We ran DFT-r2SCAN on Zr6VGa2 (P-62m) and found that its m(V) is -1.15 μB. When the lanthanum manganese ruthenium carbide LaMnRuC2 (I-4m2) is calculated with DFT-r2SCAN, the m(La) is -0.09 μB, the m(Mn) is 2.44 μB, the m(Ru) is 0.04 μB and the m(C) is -0.09 μB. When K2GaPuBr6 (P21/c) is calculated with r2SCAN+U, the m(Pu) is 4.81 μB. We ran DFT-r2SCAN on the titanium iron telluride Ti6FeTe2 (P-62m) and found that its m(Fe) is 1.65 μB. We ran r2SCAN+U on Sr6ScCr(BO3)6 (R-3) and found that its m(Cr) is 2.44 μB. We ran r2SCAN+U on Zn2NpO2(PO4)2 (C2/m) and found that its m(Np) is 0.86 μB. We ran DFT-r2SCAN on Hf2CoRu5B2 (P4/mbm) and found that its m(Hf) is -0.04 μB and its m(Co) is 2.24 μB. We ran DFT-r2SCAN on the Fe-Ni-Pt compound Fe4NiPt5 (P4/mmm) and found that its m(Ni) is 0.97 μB. When Pu2Br4F (R-3m) is calculated with r2SCAN+rVV10, the m(Pu) is 4.66 μB. We ran DFT-r2SCAN on the Pt-Ni-Ga compound Pt2NiGa (P4/mmm) and found that its m(Pt) is 0.14 μB and its m(Ni) is 0.72 μB. When Sr6TiIr2O12 (C2/m) is calculated with DFT-r2SCAN, the m(Ir) is 0.44 μB. We ran DFT-r2SCAN on Ag2InF6 (P42/mnm) and found that its m(Ag) is 0.33 μB. When Li2VF5·H2O (P-1) is calculated with r2SCAN+U, the m(V) is 1.51 μB. We ran DFT-r2SCAN on the sodium thallium uranium sulfide Na3Tl2US6 (C2/m) and found that its m(Tl) is 0.06 μB and its m(U) is 0.63 μB. When LaScTcO6 (C2) is calculated with DFT-r2SCAN, the m(Tc) is 0.48 μB. We ran DFT-r2SCAN on the V-Ni-Pt compound V2NiPt8 (Immm) and found that its m(V) is -0.14 μB and its m(Ni) is 0.80 μB. We ran DFT-r2SCAN on Co2TaAl (P4/mmm) and found that its m(Co) is 1.20 μB and its m(Al) is -0.03 μB. Measurements on Co2TaAl (Fm-3m) find an ordered moment of 0.75 μB (for Co). We ran r2SCAN+U on CaMoF5 (P21/c) and found that its m(Mo) is 1.69 μB. We ran DFT-r2SCAN on the Ni-Rh-Pt compound Ni6RhPt (P4/mmm) and found that its m(Rh) is 0.86 μB and its m(Pt) is 0.33 μB. We ran DFT-r2SCAN on the potassium sodium neptunium oxide KNaNpO3 (P21/m) and found that its m(Np) is 2.46 μB. We ran DFT-r2SCAN on Ni (Fm-3m) and found that its m(Ni) is 0.81 μB. Measurements on Ni (Fm-3m) find an ordered moment of 0.6 μB (for Ni, reduced to saturation at 0 K). We ran r2SCAN+rVV10 on the lanthanum copper selenide La4CuSe3 (P2/c) and found that its m(Cu) is 0.04 μB. When the Sc-Pd-Zn compound ScPdZn4 (F-43m) is calculated with DFT-r2SCAN, the m(Sc) is 0.13 μB and the m(Pd) is 0.09 μB. We ran DFT-r2SCAN on the Mg-Mn-Pd compound MgMnPd2 (P4/mmm) and found that its m(Mg) is -0.03 μB, its m(Mn) is 4.22 μB and its m(Pd) is 0.20 μB. When the Cr-Ni-Pt compound CrNi2Pt8 (C2/m) is calculated with DFT-r2SCAN, the m(Cr) is -3.11 μB and the m(Ni) is 1.01 μB. When the manganese zinc carbide Mn3ZnC (Pm-3m) is calculated with DFT-r2SCAN, the m(Mn) is 3.05 μB, the m(Zn) is -0.19 μB and the m(C) is -0.24 μB. Experiment gives Mn3ZnC (Pm-3m) an ordered moment of 1.6 μB (cubic, for Mn, ferromagnetic cubic phase, between 233 K and 380 K). We ran DFT-r2SCAN on K2NpIr3O12 (R-3m) and found that its m(Np) is -1.03 μB. We ran r2SCAN+rVV10 on Ba4NiPd (C2/c) and found that its m(Ni) is 0.07 μB. When Na3Mn3USe8 (R-3m) is calculated with DFT-r2SCAN, the m(Mn) is 4.12 μB and the m(U) is 1.57 μB. When Ce3CuSiS7 (P63) is calculated with DFT-r2SCAN, the m(Ce) is 0.99 μB. We ran DFT-r2SCAN on the cobalt aluminum germanide Co6AlGe (P4/mmm) and found that its m(Al) is -0.07 μB and its m(Ge) is -0.03 μB. When the sodium cadmium fluoride NaCdF4 (P21/c) is calculated with DFT-r2SCAN, the m(Cd) is 0.24 μB.